DFT results

the study of a defect in HSE06 (with r²SCAN+rVV10's lattice and size correction) gives Al on Si's site in Zn5Sn2Si3N10 in I-4 a defect's acceptor level by HSE06, above the valence-band top of 0.29 eV and a defect's deepest level by HSE06, from the nearer band edge of 0.29 eV.
r²SCAN predicts that LaNi<sub>2</sub>RuGa<sub>4</sub> in R-3m has a field gradient Vzz (La) of 4.69 ×10²¹ V/m², a field gradient's asymmetry (La) of 0.00, a quadrupole coupling size (La) of 23.4 MHz, a highest NQR line (La) of 5.01 MHz, a field gradient Vzz (Ni) of -0.95 ×10²¹ V/m² and a field gradient's asymmetry (Ni) of 0.00.
r²SCAN gives the (101) surface of CrB-type YGe in Cmcm a surface energy of 1.03 J/m2.
r²SCAN predicts that CaRuRhP2 in I-4m2 has a shear modulus of 85.9 GPa, a Young's modulus of 209 GPa, a Poisson ratio of 0.22, a density of 6.44 g/cm³, a hydrostatic bulk modulus of 112 GPa and a universal anisotropy index of 0.82.
r²SCAN predicts that Ag<sub>2</sub>ZnSiO<sub>4</sub> in I-4 has a highest polar longitudinal frequency of 947 cm-1.
r²SCAN with HSE06 band edges predicts that Al at the Zn position (Al<sub>Zn</sub>) in BaZn<sub>3</sub>Sn<sub>4</sub>O<sub>12</sub> in Im-3 (remark: further charges may be stable) has a transition level above valence band (+1/0) of 2.95 eV and a transition level below conduction band (+1/0) of 0.01 eV.
GW (G0W0@r²SCAN) gives Ba<sub>2</sub>ZnO<sub>3</sub> in Pnma a calculated band gap of 4.10 eV.
r²SCAN+D4 gives TaSe5 in Cmcm a least plasma energy over polarisations of 0.61 eV, a ratio of the second-greatest to the greatest of the three principal plasma energies of 0.86, a share of sunlight that a flat surface absorbs of 56 %, a plasmonic quality −ε1/ε2 at 633 nm of 0.00, a reflectance at 633 nm of 43 % and a contrast of the reflectance between polarisations at 633 nm of 32 points.
HSE06+SOC gives p-type conduction in Sr<sub>2</sub>ZnTe<sub>2</sub>F<sub>2</sub> in P-4m2 a Seebeck coefficient at 900 K (doping 1e+18 per cm³) of 724 μV/K, a Seebeck coefficient at 900 K (doping 1e+19 per cm³) of 526 μV/K, a Seebeck coefficient at 900 K (doping 1e+20 per cm³) of 334 μV/K and a Seebeck coefficient at 900 K (doping 1e+21 per cm³) of 158 μV/K.
r²SCAN predicts that La<sub>2</sub>Ni<sub>2</sub>ZnGa<sub>3</sub> in Cmmm has a permittivity at 633 nm (ε1) of -1.8 and a permittivity at 633 nm (ε2) of 16.
r²SCAN gives K<sub>3</sub>NaH<sub>4</sub> in Cmmm a nearest neighbours (Na–H) of 2.59 Å and a nearest neighbours (K–H) of 2.73 Å.
r²SCAN+rVV10 predicts that C<sub>15</sub>H<sub>18</sub>N<sub>2</sub>O<sub>5</sub> in P-1 has an energy above hull of 139 meV/atom, a cohesive energy of 4.89 eV/atom and a density of 1.48 g/cm³.
r²SCAN predicts that CdSeO4·H2O in P21/c (at 300 K) has a lattice thermal conductivity (a) of 1.5 W/(m K), a lattice thermal conductivity (b) of 1.6 W/(m K) and a lattice thermal conductivity (c) of 1.2 W/(m K).
r²SCAN predicts that In3O3N in Ima2 has a field gradient Vzz (N) of 3.52 ×10²¹ V/m², a field gradient's asymmetry (N) of 0.47, a quadrupole coupling size (N) of 1.74 MHz and a highest NQR line (N) of 1.51 MHz.
r²SCAN predicts that RhPt3Sn2 in Pmc21 has a states at the Fermi level per eV per atom of its element (Rh 4d) of 0.56, a states at the Fermi level per eV per atom of its element (Pt 5d) of 0.23, a states at the Fermi level per eV per atom of its element (Sn 5s) of 0.049 and a states at the Fermi level per eV per atom of its element (Sn 5p) of 0.20.
r²SCAN+rVV10 gives NaAg<sub>2</sub>PSe<sub>4</sub> in I-42m a calculated least direct gap of 1.22 eV.
r²SCAN predicts that Pd2Au3In2 in C2/m has an absorption of a small sphere in water (400 to 700 nm) of 25 μm²/μm³ and an absorption of a small sphere in water (700 to 1350 nm) of 3.4 μm²/μm³.
r²SCAN gives ScZrGa4 in Immm a unscreened plasma energy of free electrons of 4.34 eV, a least unscreened plasma energy over polarisations of 3.30 eV, a lowest plasmon of 15.59 eV, a sunlight absorbed by an opaque piece of 44 %, a daylight through a 10 nm film of 23 % and a width of hyperbolic range of 0.00 eV.
r²SCAN+rVV10 predicts that C<sub>7</sub>H<sub>14</sub>N<sub>4</sub>O<sub>5</sub>S in P1 has a distance to the next valence band of 0.15 eV.
r²SCAN predicts that MgNi<sub>6</sub>Al<sub>5</sub> in Immm has a colour CIELAB (L*) of 68, a colour CIELAB (a*) of 5, a colour CIELAB (b*) of -10 and a colour CIELAB (C*) of 11.
r²SCAN+rVV10 predicts that KAg<sub>3</sub>Te<sub>2</sub> in C2/m has a volume of 27.1 Å³/atom. Experimentally, it has a volume of 27.66 Å³/atom (diffraction).
HSE predicts that Li<sub>2</sub>PdBr<sub>5</sub> in Cmcm has a calculated band gap of 0.00 eV.
r²SCAN predicts that Sr<sub>2</sub>YSc<sub>2</sub>O<sub>6</sub> in I4/mmm has a density of 4.72 g/cm³, an energy above competing phases of 107 meV/atom, a cohesive energy of 6.35 eV/atom and a states at Fermi level of 0.13 per eV per atom.
r²SCAN gives RuPdGa<sub>2</sub> in P4/mmm a nearest neighbours (Pd–Ga) of 2.62 Å and a nearest neighbours (Ru–Ga) of 2.62 Å.